Computed values

At the hybrid DFT (HSE06) level, Ag1 Br6 Cs2 Sc1 in Fm-3m, no. 225 shows an average volume per atom of 34.1 A^3/atom.
According to hybrid DFT (HSE06), As2 Au1 Sb1 in I-42d, no. 122 has an average volume per atom of 26.9 A^3/atom.
At the SOGGA11 level, Al1 Ga1 Se4 Sr1 in Ama2, no. 40 shows an average volume per atom of 30.8 A^3/atom.
At the DFT (r2SCAN) level, SrPd3Cu2 in P6/mmm shows an average volume per atom of 17.5 A^3/atom.
According to r²SCAN+rVV10, C14H18Cl4MoN2 in C2/m, no. 12 has an average volume per atom of 10.5 A^3/atom. In experiments on it, the volume is 11.22 Å³/atom (293 K, diffraction).
At the DFT (PBEsol) level, Hf3Se4 in P-1 shows an average volume per atom of 21.1 A^3/atom.
At the DFT (r2SCAN) level, Au2 Li1 Mg4 Pd1 in R-3m, no. 166 shows an average volume per atom of 17.0 A^3/atom.
According to DFT (r2SCAN), NiAs-type niobium(II) sulfide (+3% axial strain in the [1-100] direction) has an average volume per atom of 15.8 A^3/atom. In the lab, unstrained NbS (P63/mmc) shows a volume of 15.42 Å³/atom (diffraction).